DFT results

We ran r2SCAN+U on K2CrCl5·H2O (space group Pnma) and found that its elastic constant C44 is 12.7 GPa, its elastic constant C55 is 10.5 GPa and its elastic constant C66 is 11.6 GPa.
When Al2Cu2SeSTe2 (space group C2) (+1.5% uniaxial strain along [010]) is calculated with DFT (PBEsol), the ΔE vs. the undeformed cell is 0.758 meV per atom and the uniaxial stress (+ tensile, − compressive) is 0.715 GPa.
We ran DFT (r2SCAN) on PdMg3Sc3Ge2 (space group P-62m) and found that its ε″ (interband, 3 eV) is 11 and its ε″ (interband, 5 eV) is 8.3.
When SnSe3 (space group P21/m) is calculated with hybrid DFT (HSE06), the bandgap calculated with spin–orbit coupling (SOC) is 0.00 eV.
We ran DFT (r2SCAN) on BaCu2Ga3 (space group Cmcm) and found that its DOS(E_F) is 0.22 per eV per atom.
When Ga3B4As4Sb3 (space group R3m) is calculated with DFT (r2SCAN), the formation energy from the elements is 0.19 eV atom⁻¹.
We ran DFT (r2SCAN) on ErMoC2 (space group Pnma) and found that its compression modulus is 213 GPa.
When BiSb3Te6 (space group Cm) is calculated with hybrid DFT (HSE06), the theoretical smallest valence-to-conduction band separation at the same k-point is 0.52 eV, the bandgap calculated with spin–orbit coupling (SOC) is 0.12 eV and the theoretical E_g^dir (with SOC) is 0.12 eV. As measured, BiSb3Te6 (alloy, R-3m) has a band gap of 0.17 eV (FTIR absorption edge).
We ran DFT (r2SCAN) on Ti2GaC MAX phase (space group P63/mmc) and found that its ρλ along the worst axis is 52.2 ×10⁻¹⁶ Ω m².
We ran DFT (r2SCAN) on Al2Au2AgCu2 (space group C2/m) and found that its elastic constant C46 is 15.1 GPa.
We ran DFT (r2SCAN) on Cu4BaSe3 (space group Cmcm) and found that its atomic volume is 20.0 Å³ per atom.
When manganese(III) fluoride (space group C2/c) is calculated with r2SCAN+U, the energy above the convex hull is 0.0 meV per atom and the density is 3.67 g/cm³. Experiment gives it a density of 3.701 g/cm³ (monoclinic, VF3 type, powder, 291 K, X-ray diffraction).
When KNiAs (space group C2/m) is calculated with r2SCAN+rVV10, the electric field gradient V_zz at K is -1.34 ×10²¹ V/m², the η of the EFG at K is 0.83, the magnitude of the K quadrupole coupling constant is 1.95 MHz, the K NQR frequency ν_NQR (highest line) is 1.08 MHz, the electric field gradient V_zz at Ni is 3.83 ×10²¹ V/m² and the η of the EFG at Ni is 0.38.
We ran r2SCAN+SOC on PtNi14V (space group P4/mmm) and found that its orbital moment per V atom (M ∥ c) is -0.019 Bohr magnetons and its μ_orb of V (spins ∥ [110]) is -0.002 Bohr magnetons.
When Co3Si4 (space group C2/m) is calculated with DFT (r2SCAN), the compression modulus is 172 GPa.
When holes in the valence band of ScSiSe3 (space group R-3) is calculated with r2SCAN+SOC (remark: The undoped crystal's own electrons and holes change the coefficient by 10 μV/K or more up to 10¹⁸ per cm³ at 900 K, and the second set's often at heavier doping and lower temperature too. Those values hang on the gap, and on giving electrons and holes the same relaxation time. r2SCAN usually makes a gap too narrow. HSE06 gives these bands a gap of 2.02 eV), the largest ratio of power factor to scattering time at 300 K is 20 ×10¹⁰ W/(m K² s), the largest ratio of power factor to scattering time at 600 K is 27 ×10¹⁰ W/(m K² s) and the largest ratio of power factor to scattering time at 900 K is 28 ×10¹⁰ W/(m K² s).
When PdIn2 (space group Fm-3m) is calculated with LDA+SOC, the density of states within about 0.2 eV of the Fermi energy is 0.386 states/eV per atom.
We ran SevenNet-l3i5 (machine-learned potential) on AlLi2F6 (space group P-3m1) and found that its modulus of rigidity (Hill average) is 7.07 GPa, its E_Hill is 19.48 GPa, its elastic stiffness coefficient c11 is 79.95 GPa, its elastic stiffness coefficient c12 is 43.04 GPa, its elastic stiffness coefficient c13 is 10.55 GPa and its elastic stiffness coefficient c33 is 20.10 GPa.
We ran r2SCAN+SOC on Ag substituting for Pd (site 3 of 4) in TiPd9Al2 (space group P4/mmm) (1 in 36) (remark: doubtful: it includes the strain energy of another functional's geometry) and found that its substitutional energy is 0.37 eV.
We ran r2SCAN+rVV10 on Mg2Ba2As2O (space group P63/mmc) and found that its mean onsite force constant of the barium atoms is 86 N/m, its mean onsite force constant of the magnesium atoms is 110 N/m, its mean onsite force constant of the arsenic atoms is 86 N/m and its mean onsite force constant of the oxygen atoms is 138 N/m.
When VMg2CaF8 (space group Cmmm) is calculated with r2SCAN+U, the elastic constant C11 is 199 GPa, the elastic constant C12 is 14.3 GPa, the elastic constant C13 is 90.8 GPa, the elastic constant C22 is 207 GPa, the elastic constant C23 is 41.9 GPa and the elastic constant C33 is 164 GPa.
When Zn4AgPt3 (space group Pmmm) is calculated with DFT (r2SCAN), the minimum platinum–zinc bond distance d_min is 2.60 Å and the minimum silver–zinc bond distance d_min is 2.66 Å.
When TiZrTaSe6 (space group P3m1) is calculated with SCAN, the density of states within about 0.2 eV of the Fermi energy is 0.363 states/eV per atom.
We ran DFT (r2SCAN) on HgMgS2 (space group I-42d) and found that its maximum thickness-shear electromechanical coupling coefficient k² is 6.0 %, its highest e_31,f under substrate clamping is 0.46 C m⁻² and its highest figure of merit for piezoelectric energy harvesting is 1.9 GPa.